rock-salt TiC in Fm-3m; r²SCAN0; G_iso 217 GPa; polycrystalline elastic modulus E 519 GPa; Poisson's ratio of a randomly oriented polycrystal 0.195; elastic constant C11 565 GPa; elastic constant C12 143 GPa; elastic constant C13 143 GPa [experimental value: shear modulus 182 GPa (isotropic average of measured elastic constants), Young's modulus 451 GPa (NaCl type, 298 K), Poisson's ratio 0.182 (rock salt), C11 500 GPa (cubic, single crystal, 298 K), C12 113 GPa (NaCl structure)]
alpha-AgGaO2 in R-3m; r²SCAN+D3; G_iso 48.7 GPa; polycrystalline elastic modulus E 133 GPa; Poisson's ratio of a randomly oriented polycrystal 0.366; elastic constant C11 267 GPa; elastic constant C12 96.1 GPa; elastic constant C13 82.2 GPa